According to DFT (r2SCAN), Zr₂TiNb [Fm-3m, no. 225] has a volume of 20.9 Å³/atom.

According to DFT (r2SCAN), La5Pt6 [Cmmm] has a volume of 24.8 Å³/atom.

According to DFT (r2SCAN), Ba₃Cr₂S₆ [R-3c, no. 167] has a volume of 23.8 Å³/atom.

At the r²SCAN+rVV10 level, MgCoNi₃O₈ [R-3m, no. 166] (under biaxial strain of -3% in the (11-20) plane) shows a volume of 9.4 Å³/atom.

At the r²SCAN+rVV10 level, Se [P2₁2₁2₁, no. 19] shows a volume of 31.7 Å³/atom. When Se (P21/c) is measured, the volume is 29.81 Å³/atom (299 K, diffraction).

At the Stillinger-Weber (force field) level, ordered Cd₀.₂Zn₀.₈Se₀.₈Te₀.₂ [Imm2, no. 44] shows a volume of 24.8 Å³/atom.

At the r²SCAN+rVV10 level, ordered ZnSe₀.₅S₀.₅ [P3m1, no. 156] shows a volume of 20.9 Å³/atom.

At the DFT-PBEsol level, MnCo₂Al₃ [P4/mmm, no. 123] shows a volume of 11.6 Å³/atom.

At the DFT-PBEsol level, In₂B₂Al₃P₇ [R3m, no. 160] shows a volume of 19.2 Å³/atom.

According to DFT (r2SCAN), Sr₂UHfP₄ [P2/m, no. 10] has a volume of 24.3 Å³/atom.

According to r²SCAN+U, CaV4O8 [C2/m] has a volume of 12.7 Å³/atom.

According to r²SCAN+U, K₂InUBr₆ [C2/m, no. 12] has a volume of 39.8 Å³/atom.

At the rVV10 level, SnPbCd2Br4I4 [P-1] (+0.75% biaxial strain in the (100) plane) shows a volume of 36.2 Å³/atom.

According to PET-OMat-S (machine-learned potential), GaAl2BAs4 [R3m] has a volume of 21.2 Å³/atom.

According to DFT-PBEsol, Cu₅AuIn₂ [I4/mmm, no. 139] has a volume of 14.4 Å³/atom.

At the DFT (r2SCAN) level, Sr₂PbB₃P₃O₁₅ [C2, no. 5] (+2% [100] uniaxial strain) shows a volume of 11.8 Å³/atom.